Calculated properties

1. TiWOs [I4mm]: r2SCAN average volume per atom 15.1 Å³/atom
2. NiAs-type PdSb, (0001)-plane biaxial strain: +2%: PET-OMAD-S (machine-learned potential) average volume per atom 20.6 Å³/atom [expt.: unstrained PdSb (P63/mmc): volume 20.10 Å³/atom (diffraction)]
3. W₂NbCN₂ [P3m1, no. 156]: PBE average volume per atom 10.6 Å³/atom
4. thallium radium niobium oxide (TlRa₂NbO₆) [Fm3̄m, no. 225]: HSE06 average volume per atom 15.2 Å³/atom
5. Ruddlesden–Popper Sr₃Zr₂O₇ [Cmc2₁, no. 36]: r²SCAN+rVV10 average volume per atom 14.7 Å³/atom
6. Ca₃O₂(OH)₂ [R3̄m, no. 166]: r²SCAN+rVV10 average volume per atom 11.8 Å³/atom
7. Sr2Ga2I [P63/mmc]: r²SCAN+rVV10 average volume per atom 30.2 Å³/atom
8. Rb₂ZrOS₂ [Cmcm, no. 63]: r²SCAN+rVV10 average volume per atom 27.6 Å³/atom
9. hexagonal Na3Sb [P63/mmc], -2% biaxial strain in the (0001) plane: rSCAN average volume per atom 28.4 Å³/atom [expt.: unstrained Na3Sb (P63/mmc): volume 29.48 Å³/atom (diffraction)]
10. L21 TiCu₂Al, pressure: 4 GPa: r2SCAN average volume per atom 13.1 Å³/atom [expt.: TiCu2Al (Fm-3m) at ambient pressure: volume 13.66 Å³/atom (diffraction)]
11. ε-Ni₃N: PBEsol average volume per atom 9.5 Å³/atom
12. RbRuO3 [R-3]: r²SCAN+rVV10 average volume per atom 15.4 Å³/atom
13. MnSiO₃ [R3̄, no. 148]: r²SCAN+U average volume per atom 9.5 Å³/atom [expt.: MnSiO3 (P-1): volume 11.60 Å³/atom (diffraction)]
14. TaNbCN [P3m1, no. 156]: PBEsol average volume per atom 11.1 Å³/atom
15. KCdGeAs₂ [P1̄, no. 2]: r²SCAN+rVV10 average volume per atom 25.9 Å³/atom [expt.: volume 26.13 Å³/atom (173 K, diffraction)]
16. beta-ThCl₄: r²SCAN+rVV10 average volume per atom 27.0 Å³/atom [expt.: volume 26.98 Å³/atom (diffraction)]
17. intermetallic Ac₂Pt₂In [P4/mbm, no. 127]: r2SCAN average volume per atom 27.0 Å³/atom
18. indium phosphide (InP): LDA average volume per atom 24.7 Å³/atom [expt.: volume 25.03 Å³/atom (diffraction)]
19. Tl₇Sb₆S₁₃ [R3̄, no. 148]: r²SCAN+rVV10 average volume per atom 25.7 Å³/atom
20. Na₂C₂O₄ [I4₁/amd, no. 141]: PBEsol average volume per atom 11.0 Å³/atom [expt.: Na2C2O4 (P21/c): volume 11.71 Å³/atom (140 K, diffraction)]
21. lithium lead lanthanum chloride (LiPbLaCl₆) [P3, no. 143]: r²SCAN+rVV10 average volume per atom 23.4 Å³/atom
22. intermetallic KAu [Fm3̄m, no. 225]: rev-vdW-DF2 average volume per atom 37.1 Å³/atom
23. delta-Al₃Ni₂ [P3̄m1, no. 164]: EAM (force field) average volume per atom 13.4 Å³/atom
24. magnesium cadmium sulfide (MgCdS₂) [P3m1, no. 156]: LDA average volume per atom 22.8 Å³/atom
25. mercury gold sulfide (Hg₂Au₄S₃) [Ibam, no. 72]: r²SCAN+rVV10 average volume per atom 22.1 Å³/atom
26. MoTeI [F4̄3m, no. 216]: rev-vdW-DF2 average volume per atom 26.8 Å³/atom
27. 4H-ZnS [P6₃mc, no. 186]: PET-OMAD-S (machine-learned potential) average volume per atom 19.2 Å³/atom [expt.: volume 19.81 Å³/atom (4-layer polytype, diffraction)]
28. titanium tungsten nitride (TiWN₂) [P6̄m2, no. 187]: LDA average volume per atom 9.5 Å³/atom
29. HgTe [F-43m], at 4 GPa: SCAN average volume per atom 31.6 Å³/atom [expt.: HgTe (F-43m) at ambient pressure: volume 34.01 Å³/atom (diffraction)]
30. Cu₂GeSe₃ [Pm, no. 6]: PBE average volume per atom 22.7 Å³/atom [expt.: Cu2GeSe3 (Cc): volume 21.48 Å³/atom (293 K, diffraction)]
31. yttrium palladium silicide (YPd₂Si) [Pnma, no. 62]: r2SCAN average volume per atom 17.5 Å³/atom
32. cobalt telluride (CoTe) [P6₃/mmc, no. 194]: r2SCAN average volume per atom 17.2 Å³/atom